First-principles data

According to r2SCAN, β-BaZn2As2 (I4/mmm, No. 139) has a Ba 5d contribution to N(EF) in states per eV per Ba atom of 0.006, a Zn 3d contribution to N(EF) in states per eV per Zn atom of 0.00, an As 4s contribution to N(EF) in states per eV per As atom of 0.00 and an As 4p contribution to N(EF) in states per eV per As atom of 0.011.
At the HSE06 level, NiTiF6 (Fm-3m, No. 225) shows a calculated bandgap of 5.19 eV.
According to r²SCAN+rVV10, MnInGaS4 (R3m, No. 160) has a Vzz at the Mn nucleus of 4.86 ×10²¹ V/m², a manganese electric field gradient (EFG) asymmetry parameter of 0.17, a Mn quadrupolar coupling constant CQ (absolute value) of 38.8 MHz, a frequency of the uppermost Mn NQR line of 11.6 MHz, a Vzz at the In nucleus of 3.11 ×10²¹ V/m² and an indium electric field gradient (EFG) asymmetry parameter of 0.12.
According to r²SCAN+D3(BJ), C14H12O8S4 (P-1, No. 2) (+2.4% uniaxial strain along [100]) has a lattice parameter a of 7.023 Å, a cell length b of 7.690 Å, a lattice constant c of 8.351 Å, a volumetric mass density of 1.715 g/cm^3, a mean distance to the closest neighbouring atom of 1.249 Å and a shortest center-to-vertex distance in the H coordination polyhedron of 1.086 Å. In the lab, C14H12O8S4 (P-1) shows a = 6.867, b = 7.878, c = 8.434 Å (single crystal, 100 K, single-crystal X-ray diffraction, on the paper's own axes).
At the r2SCAN level, K2MnCr2S6 (C2/m, No. 12) shows an a-axis hole effective mass of 3.4 mₑ, a hole effective mass along b of 3.5 mₑ and a hole effective mass perpendicular to the ab plane of 46 mₑ.
According to r2SCAN, CaH2P4O12 (P21/c) (at 300 K) has a cubic-to-harmonic force ratio in percent at classical thermal displacements of 14.
According to r2SCAN, YAsO3 (R3m, No. 160) (at 300 K) has a lattice thermal conductivity of 7.9 W m-1 K-1, a monoisotopic lattice thermal conductivity of 7.9 W m-1 K-1, a lattice thermal conductivity of a polycrystal with 100 nm grains of 4.5 W m-1 K-1, a lattice component of thermal diffusivity of 4.2 mm²/s, a volumetric heat capacity at constant volume of 1.87 MJ/(m³ K) and a heat-capacity-weighted anharmonic phonon linewidth as a percentage of frequency of 2.2.
According to r²SCAN+rVV10, Cs5Nb2S4Cl9 (Immm, No. 71) (at 300 K) has a lattice thermal conductivity along the a axis within a single 100 nm grain of 0.62 W m-1 K-1, a b-axis lattice thermal conductivity of a single 100 nm grain of 0.44 W m-1 K-1 and an intragranular κ_lat along the c axis (grain size 100 nm) of 0.55 W m-1 K-1.
According to PBE0, half-Heusler TiCoSb (+1.6% biaxial strain in the (001) plane) has a calculated smallest valence-to-conduction band gap at the same k-point of 3.175 eV.
At the r2SCAN level, Sc2VCo3 (R-3m) shows a bare plasma frequency ωpl of 4.25 eV, a Fermi velocity vF (rms) of 3.76 ×10⁵ m/s, a product of resistivity and mean free path of 10.6 ×10⁻¹⁶ Ω m², a lowest plasma frequency ωp of 3.95 eV, a plasma frequency along the direction where it is highest of 4.81 eV and a best-axis ρλ of 8.57 ×10⁻¹⁶ Ω m².
According to PBEsol, Ru4SnN2O (P-6m2, No. 187) has a calculated bandgap of 0.00 eV.
According to r²SCAN+rVV10, CaAuBi2 (I4/mmm, No. 139) has a Re(ε) at 633 nm of -6.2 and an optical dielectric constant (imaginary part, 633 nm) of 17.
According to r²SCAN+rVV10, Ba6Bi2SbAs (P2_1/c, No. 14) has a me* at 15° from [10−1] of 0.21 mₑ, an effective electron mass in the b direction of 0.23 mₑ and a me* at 20° from [101] of 0.24 mₑ.
According to r²SCAN+U, KV(SO4)2 (C2/m, No. 12) has a formation energy per atom of -1.98 eV atom⁻¹.
At the r2SCAN level, RbK3AuICl2 (Pm, No. 6) shows an ε(0) of 5.6.
According to r2SCAN, Mg2Pd3Bi (C2/m, No. 12) has a mean density of states in a window of roughly ±0.4 eV centred on EF of 0.326 states/eV per atom.
At the r²SCAN+rVV10 level, the (012) facet of Sr14Ge11N6 (Pmmn, No. 59) shows an electron work function of 2.85 eV.
According to r²SCAN+U shifted to the HSE06 gap, LiMn(SO4)F (P-1, No. 2) has a static refractive index n(0) of 1.58, a high-frequency dielectric constant ε∞ of 2.50, a refractive index at a wavelength of 589 nm of 1.59, a long-wavelength refractive-index anisotropy of 0.018, a double refraction for 589 nm light of 0.018 and a Vd of 73.
At the r²SCAN+rVV10 level, MnSTe (P-6m2) (remark: not the ground state) shows a magnetic moment of 1.01 μB/atom.
According to HSE06, CsCl3 (R-3m) has a calculated bandgap of 3.81 eV.
At the r²SCAN+rVV10 level, BaGa2Sb2 (Pnma, No. 62) shows a distance to the convex hull of 0.0 meV atom⁻¹, an atomisation energy per atom of 3.44 eV atom⁻¹, a volumetric mass density of 5.94 g/cm^3 and a formation energy with SOC of -0.664 eV atom⁻¹. In experiments on it, the density is 5.95 g/cm³ (orthorhombic, calculated from X-ray cell).
At the HSE06 level, C12H12N8NiO (P-1) shows a calculated bandgap of 5.15 eV.
At the GLLB-SC level, CuGaSi2O6 (R3, No. 146) (at 20 GPa) (remark: doubtful) shows an orientationally averaged effective hole mass (harmonic average) of 4.185 mₑ.
At the PBEsol level, MnCr2SnSe6 (R3, No. 146) (on the lattice of MnCr2GeSe6) shows a calculated bandgap of 0.00 eV.
At the r2SCAN level, La4SbSe2S (Fmmm, No. 69) shows a mean atomic volume of 29.5 A^3/atom.
At the r2SCAN level, Zr4Mo (I4/m, No. 87) (on the lattice of Ti4Mo) shows a mean distance to the closest neighbouring atom of 2.695 Å and an average nearest-neighbor distance at the 14-coordinate Zr site of 2.991 Å.
According to r²SCAN+rVV10, K4CeTb3S8 (R-3m, No. 166) has a formation energy per atom of -2.18 eV atom⁻¹.
At the r2SCAN level, MgPtZn4 (P6/mmm, No. 191) shows an avg. Bader vol. (Mg) of 5.5 Å³, an avg. Bader vol. (Pt) of 22.8 Å³ and an avg. Bader vol. (Zn) of 14.9 Å³.
At the r²SCAN+rVV10 level, Al2SnO5 (Cmcm, No. 63) shows a calculated bandgap of 4.04 eV.
According to HSE06, BaIn2TiF8 (P2/m) has a calculated bandgap of 2.41 eV.
At the r2SCAN level, Sr4HfN4 (P-1, No. 2) shows a vertical energy gap from the conduction band edge to the next band up of 0.90 eV, a minimum splitting between the top two valence bands near the VBM of 0.11 eV, a smallest principal effective mass of holes of 1.50 mₑ, a largest principal effective mass of holes of 3.22 mₑ, an energy separation between the VBM and the opposite-spin valence band edge of 0.00 eV and an energy separation between the highest and second-highest valence bands at the VBM k-point of 0.23 eV.
At the r2SCAN level, hexagonal close-packed Rh shows a width of the hyperbolic frequency range of 0.00 eV and an average interband dielectric loss factor ε″ over the 800–2500 nm band of 77.